{"formula": "Y3Pd4Ga2", "sg": "C2/m", "xc": "r²SCAN", "density of states at the Fermi level [per eV per atom]": 0.65}
{"formula": "ordered AcLuTe2.5S0.5", "sg": "Cm", "xc": "r²SCAN", "lowest zone-center optical phonon frequency (negative if imaginary) [cm^-1]": 40.36}
{"formula": "indium gallium zinc oxide", "sg": "R3m", "case": "W replacing Ga (W_Ga)", "xc": "r²SCAN with HSE06 band edges", "remark": "further charges may be stable", "(+2/+3) CTL above the VBM [eV]": 2.15, "(+2/+3) CTL below the CBM [eV]": 0.86}
{"formula": "Fe4O5", "sg": "Cmcm", "xc": "r²SCAN+U", "remark": "without LO-TO splitting", "highest-frequency Γ mode without LO–TO splitting [cm^-1]": 605}
{"formula": "Zr2Cr2CN3", "sg": "Imm2", "case": "spins ferromagnetic", "xc": "vdW-DF-C09", "magnetic moment per atom [Bohr magnetons per atom]": 0.11}
{"formula": "Ca3La2UP6", "sg": "C2/m", "xc": "r²SCAN+rVV10", "V/N [Å³ per atom]": 25.1}
{"formula": "SnTeS4", "sg": "C2/m", "xc": "rVV10", "V/N [Å³ per atom]": 24.6}
{"formula": "ordered CuGa0.5Al0.5O2", "sg": "P-3m1", "case": "Cu-on-Ga antisite (Cu_Ga)", "xc": "r²SCAN with HSE06 band edges", "unpaired-spin count for q = 0": 2, "unpaired-spin count for q = -1": 1}
{"formula": "BeZn2SeTe2", "sg": "P3m1", "xc": "HSE12s", "theoretical energy gap [eV]": 1.98}
{"formula": "monolayer WTeS stacked on monolayer MoxW1−xTe2 (x = 0.25)", "xc": "r²SCAN+rVV10 with HSE06 band edges", "remark": "this method failed a lab check: barrier for holes", "VBO (Mo0.25W0.75Te2 relative to WTeS) [eV]": 1.12}
{"formula": "monoclinic Mg3P2O8(011)/cubic antiperovskite Sr3BiN(110)", "xc": "r²SCAN+rVV10 with HSE06 band edges", "VBO (Mg3P2O8 relative to Sr3BiN) [eV]": -6.06, "CBO (Mg3P2O8 relative to Sr3BiN) [eV]": 0.457}
{"formula": "fluorine", "sg": "Cmce", "xc": "HSE", "theoretical E_g^dir [eV]": 6.19, "theoretical E_gap with SO coupling [eV]": 6.19}
{"formula": "BaCaMgSb2", "sg": "Cmc21", "case": "holes", "xc": "r²SCAN+SOC", "remark": "The undoped crystal's own electrons and holes change the coefficient by 10 μV/K or more up to 10¹⁸ per cm³ at 600 K and up to 10¹⁹ at 900 K, and the second set's often at heavier doping and lower temperature too. Those values hang on the gap, and on giving electrons and holes the same relaxation time. r2SCAN usually makes a gap too narrow. HSE06 gives these bands a gap of 0.63 eV", "Seebeck coefficient S at T = 300 K and doping concentration 1e+18 cm⁻³ [μV K⁻¹]": 364, "Seebeck coefficient S at T = 300 K and doping concentration 1e+19 cm⁻³ [μV K⁻¹]": 178, "Seebeck coefficient S at T = 300 K and doping concentration 1e+20 cm⁻³ [μV K⁻¹]": 58, "Seebeck coefficient S at T = 300 K and doping concentration 1e+21 cm⁻³ [μV K⁻¹]": 23}
{"formula": "RaSr2S3", "sg": "P-3m1", "xc": "r²SCAN+rVV10", "theoretical smallest direct gap including spin–orbit coupling (SOC) [eV]": 2.88}
{"formula": "YIrSi3", "sg": "I4mm", "xc": "HSE06+SOC", "intrinsic carrier concentration n_i at T = 300 K [cm⁻³]": 3.3e+21, "intrinsic carrier concentration n_i at T = 600 K [cm⁻³]": 3.3e+21, "intrinsic carrier concentration n_i at T = 900 K [cm⁻³]": 3.3e+21}
{"formula": "B2 HoHg(110) grown on rhombohedral TlBiS2(10-14)", "xc": "r²SCAN+rVV10", "remark": "this method failed a lab check: work of separation", "work per unit area to separate the interface into two free surfaces [J m-2]": 2.10}
{"formula": "In3Te2Se2", "sg": "C2/m", "xc": "r²SCAN+rVV10", "ε′(633 nm)": 7.7, "imaginary dielectric function ε_2(633 nm)": 7.5}
{"formula": "Mg3CuAl3Ge2(10-10) surface", "sg": "P-62m", "case": "t_film = 17.4 Å", "xc": "r²SCAN-L", "mean density of states in a window of roughly ±0.2 eV centred on E_F [states/eV per atom]": 0.239}
{"formula": "W2Se3S", "sg": "P-6m2", "xc": "r²SCAN and r²SCAN+rVV10", "remark": "signs depend on the cell's orientation", "electro-optic coefficient r22 [pm/V]": 0.16}
{"formula": "Cu2Nb8O21", "sg": "C2/m", "xc": "r²SCAN", "root-mean-square displacement of oxygen atoms along a at 298 K [Å]": 0.087, "rms displacement of O along the b axis at 298 K [Å]": 0.075, "r.m.s. amplitude of thermal vibration of O along the c-axis at T = 298 K [Å]": 0.080}
{"formula": "FeNiPd", "sg": "I4mm", "xc": "r²SCAN", "mean interband ε″ (800–2500 nm)": 37}
{"formula": "Er3NiAl3Ge2", "sg": "P-62m", "xc": "r²SCAN", "V/N [Å³ per atom]": 18.6, "expt.": "volume 18.65 Å³/atom (295 K, diffraction)"}
{"formula": "AuInSe2", "sg": "P4_2/m", "case": "for T = 300 K", "xc": "r²SCAN+rVV10", "lattice thermal conductivity along the a axis within a single 100 nm grain [W/m·K]": 0.58, "phonon thermal conductivity in the b direction inside one 100 nm grain [W/m·K]": 0.58, "κ_L ∥ c (within one 100 nm grain) [W/m·K]": 1.6}
{"formula": "HfZrVS6", "case": "two-dimensional crystal", "xc": "PBEsol+DMFT", "maximum dynamically screened moment of a d shell in the paramagnetic state [μB]": 1.037, "maximum equal-time d-shell moment [μB]": 1.866}